When unstrained ZnSe (P63mc) is measured, the volume is 22.39 Å³/atom (diffraction). With DFT (r2SCAN), we obtain for wurtzite ZnSe in P63mc (-0.5% uniaxial strain along [11-20]) a volume per atom of 23 A^3/atom.

With r2SCAN+rVV10 with HSE06 band edges, we obtain for P-3m1 CaCd2P2(10-11) on P-3m1 SrZn2As2(10-11) a VBO (CaCd<sub>2</sub>P<sub>2</sub> − SrZn<sub>2</sub>As<sub>2</sub>) of -0.46 eV and a CBO (CaCd<sub>2</sub>P<sub>2</sub> − SrZn<sub>2</sub>As<sub>2</sub>) of 0.07 eV.

With r2SCAN with spin–orbit coupling, we obtain for AuAgTe in C2/m (remark: The undoped crystal's own electrons and holes change the coefficient by 10 μV/K or more up to 10²¹ per cm³ at 300 K, up to 10²¹ at 600 K and up to 10²¹ at 900 K, and the second set's often at heavier doping and lower temperature too. Those values hang on the overlap, and on giving electrons and holes the same relaxation time. r2SCAN can close a real gap. HSE06 gives these bands no gap) an electrical conductivity per relaxation time σ/τ of the undoped material in its most conductive direction at 300 K of 100 ×10¹⁸ per Ω m s, an electrical conductivity per relaxation time σ/τ of the undoped material in its most conductive direction at 600 K of 100 ×10¹⁸ per Ω m s, an electrical conductivity per relaxation time σ/τ of the undoped material in its most conductive direction at 900 K of 110 ×10¹⁸ per Ω m s, a σ/τ (no doping, second principal direction, T = 300 K) of 77 ×10¹⁸ per Ω m s, a σ/τ (no doping, second principal direction, T = 600 K) of 78 ×10¹⁸ per Ω m s and a σ/τ (no doping, second principal direction, T = 900 K) of 79 ×10¹⁸ per Ω m s.

Calculations on CdSrSi in P6<sub>3</sub>/mmc (fixed SrZnSi cell) with DFT (r2SCAN) yield a lowest zone-centre optic mode frequency (negative when imaginary) of 78.81 cm⁻¹.